Computed values

formula; symmetry; case; measured; functional; remark; result
SrMgAmRuO6; Pc, No. 7; -; -; r2SCAN meta-GGA; -; "effective density of states in the valence band at 300 K 8.2e+19 cm⁻³; spacing between the uppermost valence band and the next one of like spin 0.17 eV; absolute VBM↑–VBM↓ separation 0.69 eV"
LiNiBr4; P21/c, No. 14; -; -; HSE06 hybrid DFT; -; "largest absolute integrated magnetization in any Ni atomic sphere 1.27 Bohr magnetons; largest absolute integrated magnetization in any Br atomic sphere 0.10 Bohr magnetons"
Ac2MgNbO6; P21/c, No. 14; -; -; r2SCAN meta-GGA; -; "Curie transition temperature 8.2 K; mean-field ordering temperature 11 K; Θ_CW 11 K; spin-wave bandwidth 9.2 meV; D_sw 27 meV Å²; exchange stiffness A 0.08 pJ/m"
(0001)-oriented Y3Mg2TiS8 surface; R-3m, No. 166; terminated by a half-occupied layer of Ti over Mg, from the bulk band edges; -; HSE06 hybrid DFT; -; valence band maximum below the vacuum level 5.27 eV
RbGeAs; R3m, No. 160; -; -; r2SCAN+rVV10; -; "first-neighbor distance r(Ge–As) 2.55 Å; first-neighbor distance r(Rb–As) 3.41 Å"
D019 Fe3Sn; -; +0.5% [1-100] uniaxial strain; Fe3Sn (P63/mmc): net moment = 1.7 μB/atom (at 2 K, by SQUID magnetometry, on a single crystal); DFT (PBEsol); -; magnetization M 1.64 μB/atom
Cu2BeSiSe4; I-42m, No. 121; -; -; r2SCAN meta-GGA; without LO-TO splitting; ω_max(Γ) 506 cm-1
Ca3Bi2Te6; R-3m, No. 166; -; -; r2SCAN+rVV10; -; "shear modulus 21.4 GPa; Young's modulus of elasticity 53.1 GPa; negative ratio of transverse to axial strain 0.24; calculated density 5.88 g/cm³; bulk modulus (K) 33.0 GPa; elastic anisotropy (universal index) 1.1"
Ga3AlP2Sb2; P3m1; -; -; PET-MAD-S 1.6 (machine-learned potential); -; wavenumber of the lowest-lying optical phonon at the Brillouin zone centre (negative if imaginary) 41.68 cm-1
Rb4GeTcS6; P1; -; -; HSE06 hybrid DFT; -; largest absolute integrated magnetization in any Tc atomic sphere 0.58 Bohr magnetons
YGaTeO6; P-31c, No. 163; -; -; r2SCAN meta-GGA; -; atomic volume 12.2 Å³/atom
TlSbF6 (thallium hexafluoroantimonate); R-3, No. 148; -; -; PET-MAD-S 1.6 (machine-learned potential); -; wavenumber of the lowest-lying optical phonon at the Brillouin zone centre (negative if imaginary) 45.53 cm-1
BiInTeS2; P21/m, No. 11; -; -; r2SCAN+rVV10; -; "elastic constant C44 23.5 GPa; elastic constant C55 21.4 GPa; elastic constant C66 10.5 GPa; elastic constant C15 -18.0 GPa; elastic constant C25 -6.8 GPa; elastic constant C35 -4.7 GPa"
GeTeSe; Immm, No. 71; -; -; r2SCAN+rVV10; -; "ħω_p 2.28 eV; rms Fermi velocity ⟨v_F²⟩^(1/2) 5.02 ×10⁵ m/s; electrical resistivity times electron MFP 50.5 ×10⁻¹⁶ Ω m²; minimum plasma frequency 1.57 eV; largest principal plasma frequency 3.15 eV; ρ_0λ along the best axis 26.2 ×10⁻¹⁶ Ω m²"
C13H13BrO3; Cc; -; -; r2SCAN+rVV10; -; "electron effective mass at 5° from [101] 2.9 m0; m_e*[010] 3.5 m0; effective electron mass at 20° to the a direction 15 m0"
RbLiFe2O4; I4/mmm, No. 139; -; -; r2SCAN+U; -; calculated electronic band gap 2.60 eV
PbSi3; P-4m2, No. 115; -; -; r2SCAN meta-GGA; -; formation enthalpy 0.29 eV atom⁻¹
Co2MnSi(110)/SnO(001) interface; -; -; -; r2SCAN+rVV10; -; "shortest interfacial contact distance 2.41 Å; interfacial dipole 0.87 eV"
MgCoZn2; I4/mmm, No. 139; -; -; r2SCAN meta-GGA; -; calculated electronic band gap 0.00 eV
NaGaO2 (sodium gallate); I-42d, No. 122; -; -; r2SCAN+D3(BJ); -; "wavenumber of the lowest-lying optical phonon at the Brillouin zone centre (negative if imaginary) 146.6 cm-1; direction-averaged optical dielectric constant 2.957; direction-averaged n(0) 1.720; optical birefringence (extraordinary minus ordinary) 0.015"
AcOCl; P4/nmm; -; -; r2SCAN meta-GGA; -; "calculated minimum direct band gap 4.91 eV; calculated band gap in the presence of spin-orbit coupling 4.82 eV"
Cs3CrF7; Pbam, No. 55; -; -; HSE06 hybrid DFT; -; calculated electronic band gap 2.60 eV
(010)-oriented Pd2Sn surface; Pnma, No. 62; slab thickness = 8.7 Å; -; r2SCAN-L; -; E_vac − E_F 4.57 eV
Mg3Zn3Se4Te2; P3m1, No. 156; -; -; DFT-LDA; -; CBM effective mass 0.13 m0
ordered Mg0.8Hg0.2S; R3m, No. 160; 300 K; -; r2SCAN meta-GGA; -; "50% thermal conductivity accumulation frequency 109 cm-1; 90% thermal conductivity accumulation frequency 170 cm-1"
K8OI3Br3; R-3m, No. 166; -; -; r2SCAN+rVV10 shifted to the HSE06 gap; -; "RI at 589 nm (polarization ⊥ c) 1.63; refractive index n in the crystallographic c direction at λ = 589 nm 1.64"
FrCsPtH2; P4/nmm; 4 + 4 superlattice; -; vdW-DF2; -; formation enthalpy -0.43 eV atom⁻¹
ZnNi2F6; P42/mnm; at 600 K; -; r2SCAN+U; -; "cubic anharmonic force as a percentage of the harmonic force at classical thermal displacements 29; four-phonon share of heat-carrying phonon scattering in per cent 16; coherence contribution to lattice thermal conductivity in percent 15"
ZnAl2B6; P63/mmc; -; -; r2SCAN meta-GGA; -; "density of electronic states g(E) within roughly 0.4 eV on either side of the Fermi level 0.105 states/eV per atom; energy relative to the P6/mmm ordering with 50% unlike pairs 5.495 meV atom⁻¹"
F-43m SiGe(110) on P4mm PbTiO3(100); -; -; -; r2SCAN+rVV10 with HSE06 band edges; -; "barrier height for holes going from SiGe to PbTiO3 2.23 eV; barrier height for electrons going from PbTiO3 to SiGe 0.38 eV"
KAc(SO4)2; P-1, No. 2; -; -; HSE06 hybrid DFT; -; "calculated minimum direct band gap 7.90 eV; calculated band gap in the presence of spin-orbit coupling 7.88 eV; calculated direct band gap with SOC 7.90 eV"
Mg5PtAu2; Pbam; -; -; r2SCAN meta-GGA; -; "volume-normalised absorption cross-section of a small spherical particle in water over 400–700 nm 18 μm²/μm³; volume-normalised absorption cross-section of a small spherical particle in water over 700–1350 nm 2.1 μm²/μm³"